When VRh3 (Pm-3m) is calculated with PBEsol+DMFT, the Sommerfeld coefficient γ is 6.428 mJ/(mol K²). When tetragonal BaAgSeF (P4/nmm) is calculated with r2SCAN meta-GGA, the B_static is 52 GPa, the bulk modulus B at 0 K is 51 GPa, the bulk modulus B at 300 K is 48 GPa, the heat capacity at constant pressure (T = 300 K) is 99.2 J/(mol K) and the specific heat (300 K) is 0.290 J/g·K. We ran r2SCAN meta-GGA on orthorhombic La4CoIr (Cmmm) and found that its energy above hull (E_hull) is 60 meV atom⁻¹, its crystal binding energy relative to isolated atoms is 4.92 eV atom⁻¹, its density of states at the Fermi level is 0.74 per eV per atom, its unenhanced Sommerfeld coefficient γ is 10.50 mJ/(mol K²), its crystallographic density D_x is 6.94 g/cm3 and its ΔH_f (incl. SOC) is -0.308 eV atom⁻¹. When tetragonal Sr2Ir4InGa3 (P-4m2) is calculated with r2SCAN meta-GGA, the energy above hull (E_hull) is 57 meV atom⁻¹, the crystal binding energy relative to isolated atoms is 4.85 eV atom⁻¹, the density of states at the Fermi level is 0.38 per eV per atom, the unenhanced Sommerfeld coefficient γ is 8.9 mJ/(mol K²), the crystallographic density D_x is 10.65 g/cm3 and the ΔH_f (incl. SOC) is -0.532 eV atom⁻¹. We ran r2SCAN meta-GGA on crystalline Ag5Zn8 and found that its volume change on formation from the elements is -0.829 %, its heat of formation is -44.6 kJ/mol and its energy above the convex hull of competing phases is -14 kJ/mol. We ran r2SCAN meta-GGA on tetragonal La2RhIrGa (P4/nmm) and found that its energy above hull (E_hull) is 42 meV atom⁻¹, its crystal binding energy relative to isolated atoms is 5.46 eV atom⁻¹, its density of states at the Fermi level is 0.42 per eV per atom, its unenhanced Sommerfeld coefficient γ is 4.90 mJ/(mol K²), its crystallographic density D_x is 8.80 g/cm3 and its ΔH_f (incl. SOC) is -0.787 eV atom⁻¹. We ran PBEsol+DMFT on rhombohedral La2Ni17 (R-3m) and found that its Sommerfeld coefficient γ is 206.5 mJ/(mol K²). We ran r2SCAN meta-GGA on orthorhombic rubidium phosphinate (RbH2PO2) (Pnma) and found that its constant-volume heat capacity (Cv, 50 K) is 40.8 J/(mol K), its constant-volume heat capacity (Cv, 100 K) is 63.0 J/(mol K), its constant-volume heat capacity (Cv, 200 K) is 76.8 J/(mol K), its constant-volume heat capacity (Cv, 298 K) is 87.6 J/(mol K), its constant-volume heat capacity (Cv, 600 K) is 114.6 J/(mol K) and its constant-volume heat capacity (Cv, 1000 K) is 131.4 J/(mol K). When Mn2WGe (I4/mmm) is calculated with r2SCAN meta-GGA, the energy above hull (E_hull) is 238 meV atom⁻¹, the crystal binding energy relative to isolated atoms is 4.47 eV atom⁻¹, the density of states at the Fermi level is 0.45 per eV per atom, the unenhanced Sommerfeld coefficient γ is 4.24 mJ/(mol K²), the crystallographic density D_x is 10.73 g/cm3 and the ΔH_f (incl. SOC) is 0.115 eV atom⁻¹. When cubic titanium(II) oxide (TiO) (Fm-3m) is calculated with PBEsol+DMFT, the Sommerfeld coefficient γ is 4.390 mJ/(mol K²). We ran r2SCAN meta-GGA on tetragonal B2AsSb (P-4m2) and found that its absolute entropy at 298.15 K is 72.68 J/(mol K). When tetragonal zircon bismuth orthovanadate (BiVO4) (I4_1/amd) is calculated with r2SCAN meta-GGA, the absolute entropy at 298.15 K is 143.10 J/(mol K). We ran r2SCAN meta-GGA on cubic Er3Ru4Ge13 (Pm-3n) and found that its energy above hull (E_hull) is 61 meV atom⁻¹, its density of states at the Fermi level is 0.32 per eV per atom, its unenhanced Sommerfeld coefficient γ is 15.0 mJ/(mol K²) and its crystallographic density D_x is 8.55 g/cm3. When tetragonal MgPd6Ga (P4/mmm) is calculated with PBEsol+DMFT, the Sommerfeld coefficient γ is 15.464 mJ/(mol K²). We ran r2SCAN meta-GGA on orthorhombic Mg2Ag5Al5 (Pmmm) and found that its energy above hull (E_hull) is 103 meV atom⁻¹, its crystal binding energy relative to isolated atoms is 2.99 eV atom⁻¹, its density of states at the Fermi level is 0.29 per eV per atom, its unenhanced Sommerfeld coefficient γ is 8.2 mJ/(mol K²) and its crystallographic density D_x is 5.47 g/cm3. When hexagonal VNi3Si2 (P-6m2) is calculated with PBEsol+DMFT, the Sommerfeld coefficient γ is 15.792 mJ/(mol K²). We ran r2SCAN meta-GGA on trigonal SrMgPd2Ge2 (P-3m1) and found that its energy above hull (E_hull) is 0.0 meV atom⁻¹, its crystal binding energy relative to isolated atoms is 3.95 eV atom⁻¹, its density of states at the Fermi level is 0.40 per eV per atom, its unenhanced Sommerfeld coefficient γ is 5.64 mJ/(mol K²) and its crystallographic density D_x is 6.45 g/cm3. When tetragonal Ca2MgPt4Sb3 (P-4m2) is calculated with r2SCAN meta-GGA, the energy above hull (E_hull) is 76 meV atom⁻¹, the crystal binding energy relative to isolated atoms is 4.48 eV atom⁻¹, the density of states at the Fermi level is 0.41 per eV per atom, the unenhanced Sommerfeld coefficient γ is 9.7 mJ/(mol K²), the crystallographic density D_x is 9.50 g/cm3 and the ΔH_f (incl. SOC) is -0.826 eV atom⁻¹. In experiments on BP (zincblende, F-43m), the standard entropy is 26.8 J/(mol K) (298.15 K). We ran r2SCAN, harmonic on hexagonal boron monophosphide (BP) (P6_3mc) and found that its band-edge frequency ratio f_upper/f_lower of the first phononic bandgap calculated with r2SCAN (1 if no gap exists) is 1.26, its zero-point vibrational energy (ZPVE) from the r2SCAN meta-GGA is 102.5 meV atom⁻¹ and its r2SCAN vibrational entropy at 298 K is 19.2 J/(mol K). When tetragonal Mn2Pt9Bi (P4/mmm) is calculated with r2SCAN meta-GGA, the energy above hull (E_hull) is 46 meV atom⁻¹, the crystal binding energy relative to isolated atoms is 5.34 eV atom⁻¹, the density of states at the Fermi level is 0.64 per eV per atom, the unenhanced Sommerfeld coefficient γ is 18.0 mJ/(mol K²), the crystallographic density D_x is 18.09 g/cm3 and the ΔH_f (incl. SOC) is -0.297 eV atom⁻¹. We ran r2SCAN+U on tetragonal BaLaFe2O6 (P4/mmm) and found that its energy above hull (E_hull) is 5 meV atom⁻¹, its density of states at the Fermi level is 0.10 per eV per atom, its unenhanced Sommerfeld coefficient γ is 2.4 mJ/(mol K²) and its crystallographic density D_x is 6.59 g/cm3. When tetragonal NiRuRhPt (I-4m2) is calculated with r2SCAN meta-GGA, the energy above hull (E_hull) is 72 meV atom⁻¹, the crystal binding energy relative to isolated atoms is 5.52 eV atom⁻¹, the density of states at the Fermi level is 0.95 per eV per atom, the unenhanced Sommerfeld coefficient γ is 8.96 mJ/(mol K²), the crystallographic density D_x is 14.31 g/cm3 and the ΔH_f (incl. SOC) is 0.001 eV atom⁻¹. When hexagonal ScZnSi (P6_3/mmc) is calculated with r2SCAN meta-GGA, the energy above hull (E_hull) is 12 meV atom⁻¹, the crystal binding energy relative to isolated atoms is 3.98 eV atom⁻¹, the density of states at the Fermi level is 0.18 per eV per atom, the unenhanced Sommerfeld coefficient γ is 1.29 mJ/(mol K²) and the crystallographic density D_x is 4.53 g/cm3. When trigonal LaMgNi2Ga2 (P-3m1) is calculated with r2SCAN meta-GGA, the energy above hull (E_hull) is 28 meV atom⁻¹, the crystal binding energy relative to isolated atoms is 3.93 eV atom⁻¹, the density of states at the Fermi level is 0.55 per eV per atom, the unenhanced Sommerfeld coefficient γ is 7.80 mJ/(mol K²) and the crystallographic density D_x is 6.46 g/cm3. We ran r2SCAN meta-GGA on rhombohedral NaHoS2 (R-3m) and found that its constant-volume heat capacity (Cv, 50 K) is 24.4 J/(mol K), its constant-volume heat capacity (Cv, 100 K) is 58.8 J/(mol K), its constant-volume heat capacity (Cv, 200 K) is 85.6 J/(mol K), its constant-volume heat capacity (Cv, 298 K) is 92.8 J/(mol K), its constant-volume heat capacity (Cv, 600 K) is 98.0 J/(mol K) and its constant-volume heat capacity (Cv, 1000 K) is 99.2 J/(mol K). We ran PBEsol+DMFT on orthorhombic HfPtCo2Ni2 (Imm2) (1 + 1 superlattice) and found that its Sommerfeld coefficient γ is 71.22 mJ/(mol K²). In the lab, Ca2Mg5Si8O22(OH)2 (C2/m) shows a standard entropy of 545 J/(mol K) (tremolite, 298.15 K). When Ca2Mg5Si8O22(OH)2 (C2/m) is calculated with r2SCAN meta-GGA, the phonon entropy S_ph(50 K) is 16 J/(mol K), the phonon entropy S_ph(100 K) is 94 J/(mol K), the phonon entropy S_ph(200 K) is 324 J/(mol K), the phonon entropy S_ph(298 K) is 545 J/(mol K), the phonon entropy S_ph(600 K) is 1086 J/(mol K) and the phonon entropy S_ph(1000 K) is 1558 J/(mol K). When PbS (Fm-3m) is measured, the linear thermal expansion coefficient is 20.3 10⁻⁶/K (300 K), the Grüneisen parameter is 2 (NaCl type), the heat capacity is 47.8 J/(mol K) (NaCl type, 300 K) and the standard entropy is 91.2 J/(mol K) (298.15 K, evaluated compilation). We ran PET-OMAD-S (machine-learned potential) on B1 lead sulphide (PbS) and found that its isotropically averaged linear thermal expansion coefficient (TEC) at 300 K is 22.42 ×10⁻⁶ K⁻¹, its Grüneisen parameter at 300 K is 2.290, its heat capacity at 300 K under constant pressure is 50.68 J/(mol K) and its absolute entropy at 298.15 K is 92.40 J/(mol K). We ran r2SCAN meta-GGA on monoclinic La3Co2Sn4 (C2/m) and found that its energy above hull (E_hull) is 75 meV atom⁻¹, its crystal binding energy relative to isolated atoms is 4.40 eV atom⁻¹, its density of states at the Fermi level is 0.51 per eV per atom, its unenhanced Sommerfeld coefficient γ is 10.80 mJ/(mol K²), its crystallographic density D_x is 7.20 g/cm3 and its ΔH_f (incl. SOC) is -0.597 eV atom⁻¹. When orthorhombic BaSrRu2O6 (Imm2) is calculated with PBEsol+DMFT, the Sommerfeld coefficient γ is 71.61 mJ/(mol K²). When orthorhombic AuAs (Cmcm) is calculated with r2SCAN meta-GGA, the lowest zone-center optical phonon frequency (negative if imaginary) is 67.02 1/cm, the isotropically averaged linear thermal expansion coefficient (TEC) at 300 K is 15.53 ×10⁻⁶ K⁻¹, the Grüneisen parameter at 300 K is 1.961, the heat capacity at 300 K under constant pressure is 50.28 J/(mol K) and the absolute entropy at 298.15 K is 88.32 J/(mol K). When hexagonal LaPt2B (P6_222) is calculated with r2SCAN meta-GGA, the heat capacity at constant pressure (T = 300 K) is 91.2 J/(mol K), the specific heat (300 K) is 0.169 J/g·K and the electronic contribution to the heat capacity is 0.8 J/(mol K).